Ti3Nb2Ge3 [P63/mcm, No. 193]
functional: r2SCAN
mean atomic volume: 16.8 A^3/atom

C18H12N4 [P-1, No. 2], P = 2 GPa
functional: rVV10
mean atomic volume: 9.4 A^3/atom
observed: C18H12N4 (P-1) at ambient pressure: volume 11.19 Å³/atom (295 K, diffraction)

PdGeSi (Si fraction 0.75) [Pnma, No. 62], disordered solid solution
functional: r2SCAN
mean atomic volume: 15.1 A^3/atom

CuS [P63mc, No. 186], +1.2% equibiaxial strain in (0001)
functional: PET-OMat-S (machine-learned potential)
mean atomic volume: 17.8 A^3/atom
observed: unstrained CuS (P63/mmc): volume 17.04 Å³/atom (diffraction)

Y2Au2Zn [Cmmm, No. 65]
functional: PET-MAD-S 1.6 (machine-learned potential)
mean atomic volume: 22.4 A^3/atom

AcSCl [F-43m, No. 216], +1% equibiaxial strain in (111)
functional: HSE06
mean atomic volume: 29.3 A^3/atom

GdNp2O2Se3 [I4/mmm, No. 139]
functional: r2SCAN
mean atomic volume: 21.7 A^3/atom

MoP [P63/mmc, No. 194]
functional: PET-OMat-S (machine-learned potential)
mean atomic volume: 14.5 A^3/atom
observed: MoP (P-6m2): volume 14.35 Å³/atom (diffraction)

FeNiAs [P-62m, No. 189]
functional: rSCAN
remark: doubtful
mean atomic volume: 12.8 A^3/atom

β-Na2UO4 [Pbca, No. 61]
functional: r2SCAN
mean atomic volume: 14.3 A^3/atom
observed: Na2UO4 (Pccn): volume 14.49 Å³/atom (diffraction)

HfMoNi6 [P-6m2, No. 187]
functional: PBEsol
mean atomic volume: 11.9 A^3/atom

V [Im-3m], -2% biaxial strain in the (111) plane
functional: HSE06
mean atomic volume: 13.1 A^3/atom
observed: unstrained V (Im-3m): volume 13.86 Å³/atom (diffraction)

Fe2P-type Pd2Ge
functional: PBEsol
mean atomic volume: 14.7 A^3/atom

Zr2Cu3AgSi4 [C222, No. 21]
functional: PBEsol
mean atomic volume: 14.7 A^3/atom

V8Pt [I4/mmm, No. 139]
functional: TM
mean atomic volume: 13.4 A^3/atom

Sr4Ag2Au5 [P2/m, No. 10]
functional: r2SCAN
mean atomic volume: 26.5 A^3/atom

Cu2Ge2O5 [P2/m, No. 10]
functional: r2SCAN
mean atomic volume: 10.7 A^3/atom

ZrPdCuIn [P-43m, No. 215]
functional: r2SCAN
mean atomic volume: 17.1 A^3/atom

YWO4 [Cmmm, No. 65]
functional: LDA
mean atomic volume: 12.4 A^3/atom

NiMn3Sn2(PO4)6 [P1, No. 1]
functional: r2SCAN+U
mean atomic volume: 12.2 A^3/atom

BaMgS2 [Pnma, No. 62]
functional: r2SCAN+rVV10
mean atomic volume: 26.0 A^3/atom

GaAl3PSb3 [R3m, No. 160]
functional: PET-OMAD-S (machine-learned potential)
mean atomic volume: 26.8 A^3/atom

Pb2ScHf3N3 [Pmm2]
functional: r2SCAN
mean atomic volume: 16.8 A^3/atom

Sm2CuAs3O [Pnma, No. 62]
functional: r2SCAN
mean atomic volume: 19.6 A^3/atom

NbCu2CoAl2 [Pmma], +1% uniaxial strain along [010]
functional: PBEsol
mean atomic volume: 13.0 A^3/atom

Fe1.5Cu1.5Sn [P63/mmc], random alloy
functional: r2SCAN
mean atomic volume: 14.2 A^3/atom

ZnV2O6 [C2/m, No. 12]
functional: HSE06
mean atomic volume: 13.0 A^3/atom
observed: ZnV2O6 (C2): volume 11.07 Å³/atom (diffraction)

La2PtO5 [P21/c, No. 14]
functional: r2SCAN+rVV10
mean atomic volume: 13.3 A^3/atom

Zr10MnW [P-1]
functional: r2SCAN
mean atomic volume: 21.4 A^3/atom

Pd5Ag2Cu2Sn3 [Imm2, No. 44]
functional: r2SCAN
mean atomic volume: 16.3 A^3/atom

CsKRbIrH6 [F-43m, No. 216]
functional: LDA
mean atomic volume: 15.4 A^3/atom

K2Mg2AsBi [P4mm, No. 99]
functional: PET-OMat-S (machine-learned potential)
mean atomic volume: 31.1 A^3/atom